DFT results

When V₅O₄S (P6₃/mmc, #194) is calculated with r2SCAN meta-GGA, the maximum atomic magnetic moment μ_max is 2.11 μ_B, the saturation magnetization is 0.00 T and the energy advantage of parallel spin alignment over the best alternative arrangement is -416 meV per magnetic atom.

We ran r2SCAN meta-GGA on Gd2O2Te (I4/mmm) and found that its maximum atomic magnetic moment μ_max is 6.85 μ_B, its saturation magnetization is 0.00 T and its energy advantage of parallel spin alignment over the best alternative arrangement is -6 meV per magnetic atom.

We ran r2SCAN meta-GGA on Y2CoNi5 (R3m) (remark: the magnetic order is undecided) and found that its maximum atomic magnetic moment μ_max is 1.75 μ_B, its saturation magnetization is 0.24 T, its absolute spin polarisation at the Fermi level is 46 % and its energy advantage of parallel spin alignment over the best alternative arrangement is 3 meV per magnetic atom.

When Mn₃AsPo₂ (I4/mmm, #139) is calculated with r2SCAN+rVV10, the maximum atomic magnetic moment μ_max is 4.27 μ_B, the saturation magnetization is 0.00 T and the energy advantage of parallel spin alignment over the best alternative arrangement is -321 meV per magnetic atom.

When orthorhombic BiCrO₃ is calculated with r2SCAN+U, the maximum atomic magnetic moment μ_max is 2.41 μ_B, the saturation magnetization is 0.00 T and the energy advantage of parallel spin alignment over the best alternative arrangement is -30 meV per magnetic atom. In the lab, BiCrO3 (C2/c) shows a saturation moment per atom of 0.01 μB (in a saturating field, approximate weak net moment of antiferromagnet, below 120 K). In the lab, BiCrO3 (C2/c) shows an ordered moment of 2.55 μB (for Cr, by neutron diffraction).